Calculated properties

Task: estimate the r2SCAN+U result for sodium nickel indium oxide (Na4NiIn3O8) in #166.
Answer: Ni local moment 1.36 μ_B

Task: estimate the r2SCAN meta-GGA result for Na3CeV2Se6 in C2/m.
Answer: Ce local moment 0.55 μ_B and V local moment 2.11 μ_B

Q: What does r2SCAN meta-GGA give for the La-Fe-Ga compound LaFeGa in #12?
A: The La local moment is -0.13 μ_B, the Fe local moment is 2.30 μ_B and the Ga local moment is -0.05 μ_B.

Q: What does r2SCAN meta-GGA give for barium silver fluoride (Ba2Ag2F7) in #12?
A: The Ag local moment is 0.31 μ_B.

Q: What does r2SCAN meta-GGA give for the Zr-Mn-Cu compound ZrMnCu4 in #216?
A: The Zr local moment is -0.17 μ_B and the Mn local moment is 4.09 μ_B.

Experiment gives MnPt3 (Cu3Au type, Pm-3m) an ordered moment of 3.6 μB (for Mn, 77 K, atomically ordered). Experiment gives MnPt3 (Pm-3m) an ordered moment of 0.17 μB (powder, for Pt, 77 K, neutron diffraction with magnetization).
Q: What does r2SCAN meta-GGA give for the Mn-Pt compound MnPt3 in #194?
A: The Mn local moment is 4.09 μ_B and the Pt local moment is 0.25 μ_B.

Task: estimate the r2SCAN meta-GGA result for the Ti-Nb-Al compound Ti9Nb4Al11 in #65.
Answer: Nb local moment -0.04 μ_B

Q: What does r2SCAN meta-GGA give for Ru2RaXe5F22 in #69?
A: The Ru local moment is 1.62 μ_B.

Task: estimate the r2SCAN+U result for sodium barium neptunium fluoride (Na2BaNpF8) in #119.
Answer: Np local moment 2.65 μ_B

Task: estimate the r2SCAN+rVV10 result for EuAl2Cl8 in P2/c.
Answer: Eu local moment 6.90 μ_B

Task: estimate the r2SCAN meta-GGA result for the V-Cr-Ir-Pt compound VCrIrPt in #47.
Answer: V local moment -1.17 μ_B and Cr local moment 2.64 μ_B

Q: What does r2SCAN meta-GGA give for zirconium indium nitride (Zr6In2N) in #225?
A: The Zr local moment is 0.06 μ_B.

Task: estimate the r2SCAN+rVV10 result for rubidium lithium plutonium iodide (RbLi2PuI6) in #146.
Answer: Pu local moment 4.93 μ_B

Task: estimate the r2SCAN+rVV10 result for cesium plutonium telluride (CsPuTe2) in #166.
Answer: Pu local moment 4.97 μ_B and Te local moment -0.08 μ_B

Q: What does r2SCAN meta-GGA give for lanthanum iron germanide (LaFe3Ge2) in #194?
A: The La local moment is -0.11 μ_B and the Ge local moment is -0.06 μ_B.

Task: estimate the r2SCAN meta-GGA result for ZrVCo4 in F-43m.
Answer: Zr local moment -0.17 μ_B, V local moment 1.67 μ_B and Co local moment 1.54 μ_B

Task: estimate the r2SCAN+rVV10 result for CsNaPaBr6 in P-31c.
Answer: Pa local moment 0.97 μ_B

Task: estimate the r2SCAN+rVV10 result for TlAgPuBr6 in P-31c.
Answer: Pu local moment 4.07 μ_B and Br local moment -0.04 μ_B

Q: What does r2SCAN meta-GGA give for the Sc-Zr-Fe compound Sc2ZrFe9 in #166?
A: The Sc local moment is -0.65 μ_B and the Zr local moment is -0.71 μ_B.

Q: What does r2SCAN meta-GGA give for lithium europium copper fluoride (LiEuCu2F8) in #97?
A: The Eu local moment is 5.94 μ_B, the Cu local moment is 0.76 μ_B and the F local moment is 0.05 μ_B.

Q: What does r2SCAN meta-GGA give for rhodium nickel germanide (Rh2NiGe) in #69?
A: The Ni local moment is 0.73 μ_B.

Task: estimate the r2SCAN meta-GGA result for the Hf-V-Ga compound HfVGa in #74.
Answer: Hf local moment 0.15 μ_B

Q: What does r2SCAN+rVV10 give for rubidium copper uranium selenide (RbCuUSe4) in #11?
A: The Cu local moment is -0.04 μ_B and the U local moment is 1.68 μ_B.

Task: estimate the r2SCAN meta-GGA result for Fe4Pd15Pt in P4/mmm.
Answer: Pt local moment 0.18 μ_B

Task: estimate the r2SCAN meta-GGA result for NaAmO5C in #194.
Answer: Am local moment 3.41 μ_B

Task: estimate the r2SCAN meta-GGA result for the Sc-Hf-Nb compound ScHfNb in #129.
Answer: Sc local moment -0.08 μ_B and Hf local moment 0.19 μ_B

Task: estimate the r2SCAN+U result for francium plutonium fluoride (Fr3PuF7) in #8.
Answer: Pu local moment 3.52 μ_B

Q: What does r2SCAN+U give for chromium zirconium vanadium oxide (CrZrVO6) in #102?
A: The Cr local moment is 2.33 μ_B and the V local moment is 0.19 μ_B.

Q: What does r2SCAN meta-GGA give for manganese carbide (Mn2C) in #58?
A: The Mn local moment is 2.55 μ_B and the C local moment is -0.27 μ_B.

Q: What does r2SCAN meta-GGA give for the Ba-Sr-Al compound BaSrAl in #63?
A: The Ba local moment is 0.07 μ_B, the Sr local moment is 0.03 μ_B and the Al local moment is 0.05 μ_B.

Q: What does r2SCAN meta-GGA give for Co3Si in Fm-3m?
A: The Si local moment is -0.04 μ_B.

Q: What does r2SCAN meta-GGA give for the Co-Ni-Rh compound CoNi2Rh in #119?
A: The Co local moment is 2.16 μ_B and the Rh local moment is 0.90 μ_B.